[r2SCAN+rVV10] Li2HgGa2Br6 (P-1): formation energy = -1.00 eV/atom
[rSCAN] MoN (Pnma): calculated bandgap = 0.00 eV [expt.: MoN (hexagonal, ordered, P63mc): band gap 0 eV (a metal, no gap)]
[PET-OMat-S (machine-learned potential)] gray tin (elemental tin), (110) plane strained biaxially by -0.5% (remark: without LO-TO splitting): highest-frequency Γ mode without LO–TO splitting = 180 1/cm [expt.: Sn (diamond cubic (alpha-Sn), Fd-3m): highest zone-centre phonon 198 cm⁻¹ (film, 300 K, Raman spectroscopy)]
[r2SCAN and r2SCAN+rVV10] InSbSe3 (Cmc21): static dielectric constant = 27.7